At the r²SCAN+rVV10 level, Na3ScNp2Se6 (C2/m) shows an electron density-of-states effective mass of 0.66 m0, a 300 K effective density of conduction-band states N_C of 1.3e+19 cm⁻³, a ΔE to next CB (same spin) of 0.37 eV, an absolute energy difference between the majority- and minority-spin conduction band edges of 0.33 eV, a m_h of 0.86 m0 and a valence-band density-of-states effective mass of 1.2 m0.

According to r2SCAN meta-GGA, PtCuZn2 (Pmmn) has a modulus of rigidity (G) of 42.2 GPa, a Young's modulus E of 116 GPa, a Poisson's ratio of 0.38, a density ρ of 12 g/cm³, a K of 159 GPa and an A^U of 1.0.

According to r2SCAN meta-GGA, AgGa6Al (P-1) has a cell volume per atom of 18.7 Å³ per atom.

According to r2SCAN meta-GGA, Zr2VN2 (C2/m) has a Re ε_r at 633 nm wavelength of 3.4 and an ε_2 at 633 nm of 19.

According to r²SCAN+U, NpO2Cl2 (Pnma) has a V_zz at the Cl nucleus of -9.55 ×10²¹ V/m², a (V_xx − V_yy)/V_zz at the Cl site of 0.49, an absolute value of eQV_zz/h at the chlorine nucleus of 18.9 MHz and a frequency of the uppermost Cl NQR line of 9.80 MHz.

According to r²SCANh, Rb2NiF5 (P4/mmm) has a computed maximum gap around the Fermi energy of 1.908 eV, a computed energy of the lowest unoccupied state relative to the highest occupied state of 1.908 eV and a maximum local spin moment of 0.944 μB.

At the r²SCAN+rVV10 level, C6H11N9O10 (P21) shows a cell volume per atom of 9.3 Å³ per atom. Measurements on it find a volume of 9.90 Å³/atom (173 K, diffraction).

At the r²SCAN+rVV10 level, Rb3PbCl5 (Pnma) shows a Rb rms displacement from equilibrium along a, ⟨u_a²⟩^(1/2), at 298 K of 0.167 Å, a b-axis RMS displacement of Rb at 298 K of 0.145 Å, a r.m.s. amplitude of thermal vibration of Rb along the c-axis at T = 298 K of 0.169 Å, a Pb rms displacement from equilibrium along a, ⟨u_a²⟩^(1/2), at 298 K of 0.142 Å, a b-axis RMS displacement of Pb at 298 K of 0.139 Å and a r.m.s. amplitude of thermal vibration of Pb along the c-axis at T = 298 K of 0.133 Å.

According to r²SCAN+rVV10, P6/mmm LaGa2(10-11) on Im-3m Na(110) has a W_sep of 0.92 J m-2, a closest atomic contact across the interface of 3.03 Å and a contact potential difference of 0.76 eV.

According to r²SCAN+U+rVV10 shifted to the HSE06 gap, KMnCrCl5 (C2/c) has a static index of refraction (electronic only) of 1.70, an ε_∞ of 2.88, an index of refraction n for 589 nm light of 1.72, a Δn (long-wavelength limit) of 0.052, a birefringence value (Δn) at λ = 589 nm of 0.059 and a ν_d of 38.

At the r²SCAN+U+rVV10 level, PbFe2Cl8 (C2/m) shows a Cl 3p-band center vs. VBM (occupied states) of -1.57 eV.

According to r2SCAN meta-GGA, Y3AlSi3 (Cmcm) has a second-order elastic constant C11 of 168 GPa, a second-order elastic constant C12 of 52.1 GPa, a second-order elastic constant C13 of 56.3 GPa, a second-order elastic constant C22 of 192 GPa, a second-order elastic constant C23 of 38.7 GPa and a second-order elastic constant C33 of 179 GPa.

According to r²SCAN+U+rVV10, CdMn2SnCl8 (P2/m) has a V_zz at the Sn nucleus of -1.89 ×10²¹ V/m² and a (V_xx − V_yy)/V_zz at the Sn site of 0.30.

According to DFT (PBEsol), ZnAl2O4 spinel has a ΔE_f of -2.70 eV atom⁻¹. Experimentally, ZnAl2O4 (Fd-3m) has a formation enthalpy of -2071.1 kJ/mol (cubic, 298 K).

According to r2SCAN meta-GGA, ordered MgSe0.5S0.5 (P3m1) has a highest polar LO phonon frequency of 396 cm^-1.

According to r2SCAN meta-GGA, a (10-2)-oriented surface of LaNb3O9 (P21/m) (terminated by 2 O over 2 O and LaO) has an outward relaxation of surface O atoms relative to the slab center of -0.08 Å.